1. WAcO4F [C2/m]: DFT-r2SCAN E above hull 49 meV per atom, cohesive energy 6.55 eV atom⁻¹, mass density 5.78 g/cc, DFT+SOC formation energy -3.152 eV atom⁻¹
2. rock-salt potassium iodide: r2SCAN+D3 shear modulus of a randomly oriented polycrystal 7.11 GPa, tensile modulus (isotropic) 18.2 GPa, isotropic Poisson's ratio 0.278, C11 34.9 GPa, C12 3.0 GPa, C13 3.0 GPa; vs expt.: shear modulus 6.21 GPa, Young's modulus 14 GPa, Poisson's ratio 0.265 (298.15 K), C11 27.1 GPa (cubic, single crystal, 300 K), C12 4.5 GPa (cubic, single crystal, 300 K)
3. ZnBiO2I [P21/m]: r2SCAN+rVV10 hole eff. mass (b direction) 0.53 m_e, effective hole mass along the crystallographic c axis 1.9 m_e
4. Sm-Tl compound Sm5Tl2 [Ibam]: DFT-r2SCAN (remark: 4f moments left out; the magnetic order is undecided) net magnetic moment μ 0.21 μB per atom